DFT results

RbLaZr2O6 (Amm2), +2.4% biaxial strain in the (001) plane; PBE; volume 15.1 Å^3/atom
barium trisulfide (No. 113), -2% biaxial strain in the (110) plane; PBEsol; compression modulus 48 GPa
Sc2Ge2S5 (No. 164); rev-vdW-DF2; ΔE_f -1.26 eV atom⁻¹
Li2AuBi2 (No. 141); r²SCAN+rVV10, from the optical spectrum; ħω_p (Drude) 3.45 eV
Lu3IrSiTe2 (No. 160); r²SCAN; volume 24.4 Å^3/atom
hexagonal lanthanum oxysulfide, +6.75% shear strain between [11-20] and [1-100]; revPBE+D3(BJ); calculated E_g^dir 3.184 eV
cesium iodide (No. 225); PBEsol; volume 55.9 Å^3/atom [experimental value: CsI (Pm-3m): volume = 47.62 Å³/atom (diffraction)]
chalcopyrite AgFeSe2 (I-42d); r²SCAN+rVV10; maximum local moment m_max 3.43 Bohr magnetons; μ_0M_s 0.00 T
B1 sodium bromide; PBEsol; volume 26.1 Å^3/atom [experimental value: volume = 26.65 Å³/atom (305 K, diffraction)]
AlBPSb (No. 156); PBEsol (remark: doubtful); one-third of the trace of the high-frequency dielectric tensor 10.78; average κ_L at 300 K 72.91 W m-1 K-1; 300 K lattice thermal conductivity (LTC) transverse to the c axis 85.22 W m-1 K-1; lattice thermal conductivity κ_L along c at 300 K 48.30 W m-1 K-1; average κ_L at 300 K (isotopically pure) 75.34 W m-1 K-1; long-wavelength index of refraction (isotropic average) 3.283
laurionite (lead hydroxychloride); r²SCANh; ΔE_f -1.29 eV atom⁻¹ [experimental value: formation enthalpy = -110.1 kcal/mol (laurionite)]
BaPt (No. 194); r²SCAN+rVV10; volume 29.9 Å^3/atom [experimental value: volume = 30.01 Å³/atom (293 K, diffraction)]
KLi2BAs2 (No. 139); HSE06; calculated direct band gap 2.03 eV
HgGa2 (Fm-3m); revPBE; average DOS within approximately ±0.2 eV of the Fermi level 0.367 states/eV per atom; C11 38.20 GPa; C12 35.17 GPa; C44 -2.75 GPa
ScPtAl (No. 62); PBE; volume 17.7 Å^3/atom
LaHgBi2 (No. 129); r²SCAN, intrinsic part, bands filled at 300 K; spin Hall conductivity (r2SCAN) 347 ħ/e S/cm; collinear spin Hall conductivity from r2SCAN with spins parallel to the spin current 120 ħ/e S/cm
Mn2SeS (No. 59); r²SCAN; ΔE_f -1.00 eV atom⁻¹
LuPdSb (No. 216), on the lattice of LuNiSb; PET-OMat-S (machine-learned potential); lowest zone-centre optic mode frequency (negative when imaginary) 168.1 cm^-1
half-Heusler LiCdSb; r²SCAN+rVV10; mass per unit volume 5.45 g/cm3; ΔE vs. competing phases -52 meV per atom; cohesive energy (E_coh) 2.37 eV atom⁻¹
trirutile Cr2MoO6; PBE; magnetic moment 0.00 μB per atom
Hf3ZrH4 (Cmmm); r²SCAN; volume 12.6 Å^3/atom
CrB-type niobium monoboride, -1% uniaxial strain along [010]; PBE; calculated band gap 0.00 eV [experimental value: unstrained NbB (B_f, Cmcm): band gap = 0 eV (a metal, no gap)]
tin monosulfide (No. 131); PW91; average DOS within approximately ±0.2 eV of the Fermi level 0.532 states/eV per atom; mean Fermi speed 4.426 10⁵ m/s
TaNbBe4 (No. 216); r²SCAN; mass per unit volume 7.43 g/cm3; ΔE vs. competing phases 32 meV per atom; cohesive energy (E_coh) 5.15 eV atom⁻¹; N(E_F) 0.44 per eV per atom